DFT results

According to r²SCAN+U, Cu2O5S [Fddd] has a net magnetic moment of 0.00 μB/atom. Measurements on CuS0.5O2.5 (alloy, C2/m) find a saturation moment per atom of 0.0575 μB (along b, 1.5 K, neutron diffraction).
At the r²SCAN+rVV10 level, CuRbTe [P4/nmm] shows a net magnetic moment of 0.00 μB/atom.
At the HSE06 level, TiNiO3 [R3c] (remark: not the ground state) shows a net magnetic moment of 0.40 μB/atom. In experiments on TiNiO3 (R-3), the saturation moment per atom is 0.446 μB (in a saturating field, 1.5 K, pulsed-field magnetisation).
At the r²SCAN level, Mn3Nb3Ge2Si [P-62m] shows a net magnetic moment of 0.00 μB/atom.
At the r²SCAN level, KCuF3 [P4/mbm] shows a net magnetic moment of 0.00 μB/atom.
At the r²SCAN+rVV10 level, Pt5FeI12 [I-4m2] shows a net magnetic moment of 0.00 μB/atom.
At the HSE06+D3(BJ) level, 1T-VSe2 (+1% uniaxial strain parallel to [0001]) shows a net magnetic moment of 0.34 μB/atom.
At the r²SCAN level, AlMn2C [P63/mmc] shows a net magnetic moment of 0.00 μB/atom.